Calculated properties

Formula, Symmetry, Case, Method, Remark, Result, observed
BaGa2Si2O8, C2/c, interstitial O, r²SCAN with HSE06 band edges, -, number of unpaired electrons in the +2 charge state 0.00; number of unpaired electrons in the +1 charge state 1; number of unpaired electrons in the 0 charge state 0.00; number of unpaired electrons in the -1 charge state 1; number of unpaired electrons in the -2 charge state 0.00, -
Mn2Rh3In, Cmmm, -, r²SCAN, -, G-modulus 83.4 GPa; Young's modulus 215 GPa; lateral contraction ratio ν 0.29; theoretical density 9.91 g/cm³; modulus of hydrostatic compression 173 GPa; A^U 0.55, -
R-3m Sr2NBr(10-14) on Pm-3m SrTiO3(110), -, -, r²SCAN+rVV10 with HSE06 band edges, -, VBM of Sr₂NBr relative to SrTiO₃ 2.67 eV; CBM of Sr₂NBr relative to SrTiO₃ 2.21 eV, -
La₁₂Fe₆Bi, "Im3̄, #204", -, r²SCAN, -, net magnetization 0.052 T; spin polarization at EF -12 %, -
K₃AuS₁₃, "P2/c, #13", -, r²SCAN+rVV10, -, calculated direct band gap 0.98 eV; calculated Eg (with SOC) 0.95 eV, -
BaYAuSi3, Fmmm, -, r²SCAN, -, real dielectric function ε1(633 nm) 11; ε2 at 633 nm 19, -
cubic tin(IV) pyrophosphate, "Pa3̄, #205", -, r²SCAN, -, average volume of tin atoms by Bader partitioning 9.1 Å³; average volume of phosphorus atoms by Bader partitioning 2.7 Å³; average volume of oxygen atoms by Bader partitioning 17.3 Å³, -
LaTi(PO4)2, C2, -, r²SCAN+U, -, "constant-volume specific heat (Cv, 298 K) 0.525 J/(g K)", -
NbOClBr₂, "C2, #5", -, r²SCAN+D3(BJ)-ATM, without LO-TO splitting, maximum zone-center phonon frequency (no LO-TO splitting) 653 cm-1, -
MgHgSe₂, "Pmn2₁, #31", -, HSEsol, -, calculated largest gap near EF 1.194 eV; calculated ε(lowest unoccupied) − ε(highest occupied) 1.194 eV, -
Ba3Mg2Sb4, C2/m, electrons, HSE06 with spin–orbit coupling, -, thermopower at 900 K for a doping level of 1e+18 cm⁻³ -25 uV/K; thermopower at 900 K for a doping level of 1e+19 cm⁻³ -30 uV/K; thermopower at 900 K for a doping level of 1e+20 cm⁻³ -72 uV/K, -
BaO (100)/Sr₂Ge (001) interface, -, -, r²SCAN+rVV10 with HSE06 band edges, -, VBM of BaO relative to Sr₂Ge -3.01 eV; CBM of BaO relative to Sr₂Ge -0.565 eV, -
LaSnTe, "I4/mmm, #139", -, r²SCAN+rVV10, -, bare plasma frequency ωpl 4.28 eV; √⟨v_F²⟩ 6.23 ×10⁵ m/s; product of resistivity and mean free path 21.1 ×10⁻¹⁶ Ω m²; lowest Drude plasma frequency 1.59 eV; maximum plasma energy ħω_p 5.12 eV; figure of merit ρλ along the optimal transport axis 15.4 ×10⁻¹⁶ Ω m², -
TaMnIrRh, "I4̄m2, #119", "Ir_Mn⁰, 32-atom cell, from the pure elements", SevenNet-l3i5 (machine-learned potential), -, energy of formation -0.44 eV, -
Cs₄GeTe₆, "P2₁/c, #14", -, r²SCAN+rVV10, -, hole mass 7° off the a-axis 3.6 m0; hole effective mass along the b axis 6.5 m0; hole effective mass at 7° from the normal to the ab plane 7.3 m0, -
Ca₃SbP, "C2/m, #12", -, r²SCAN+rVV10, -, electron effective mass me* at 13° from the (001) normal 0.43 m0; electron effective mass me* along the b direction 0.70 m0; effective mass mn* for electrons 13° away from the a axis 0.75 m0, -
4H-tin(IV) sulfide, -, "O_S, site 2b at 1/3 2/3 0.38, in the growth that favours it most", r²SCAN+rVV10 with HSE06 band edges, -, formation energy with the Fermi level at midgap 0.71 eV, -
Mn6Fe7, R-3m, -, r²SCAN, -, enthalpy of formation 0.04 eV/atom, -
Ag₂GeS₃, "P2₁/c, #14", -, r²SCAN, -, cell volume per atom 22.8 Å³/atom, Ag2GeS3 (Cmc21): volume = 22.06 Å³/atom (diffraction)
Na₂ThOs₄Si₄, "I4/mmm, #139", -, r²SCAN, -, magnetization M 0.00 μB per atom, -
Mg2Si5N8, Cc, at 300 K, r²SCAN, -, cubic anharmonic force as a percentage of the harmonic force at classical thermal displacements 11; percentage of the inverse lifetime of heat-carrying phonons due to four-phonon collisions 8; percentage of κ_lat carried by phonon coherences 9, -
Y₈GaSe₄S₃, "R3̄m, #166", -, r²SCAN, -, bulk elastic modulus 82 GPa, -
TiCoRhGa, F-43m, -, r²SCAN, -, DOS at the Fermi level 0.31 per eV per atom, -
Y₂MgFeC, "P4/mmm, #123", -, r²SCAN, -, reflectivity at 450 nm 50 %; reflectivity at 550 nm 52 %; reflectivity at 633 nm 49 %; reflectivity at 650 nm 48 %, -
CoTcF6, R-3, -, r²SCAN+U, -, Curie temperature TC 76 K; magnetic ordering temperature in the mean-field approximation 106 K; paramagnetic Curie temperature θp -108 K; magnon bandwidth 18 meV, -
SrMg3Ir2, P6/mmm, 193Ir Mössbauer spectrum, r²SCAN, -, Ir IS vs. Ir metal 0.52 mm/s, -
LaAl₃O₆, "C2/c, #15", -, r²SCAN, -, static dielectric constant 10.7, -
Cu3As2O8, P-1, -2.25% uniaxial strain along [100], GGA-PBEsol, not the ground state, cell volume per atom 11.8 Å³/atom, unstrained Cu3As2O8 (P21/c): volume = 11.85 Å³/atom (diffraction)
BaAg₅In, "I4̄m2, #119", -, r²SCAN, -, bulk elastic modulus 65 GPa, -
Pd₃AgAu, "C2/m, #12", -, HSE06, -, calculated band-gap energy 0.00 eV, -
UCl₃·7H₂O, "P1̄, #2", -, r²SCAN+rVV10, -, average volume of uranium atoms by Bader partitioning 18.6 Å³; average volume of oxygen atoms by Bader partitioning 16.9 Å³; average volume of hydrogen atoms by Bader partitioning 2.1 Å³; average volume of chlorine atoms by Bader partitioning 31.8 Å³, -
dhcp palladium, "P6₃/mmc, #194", +1.6% uniaxial strain along [11-20], LAK, -, calculated band-gap energy 0.00 eV, "unstrained Pd (Fm-3m): band gap = 0 eV (a metal, no gap)"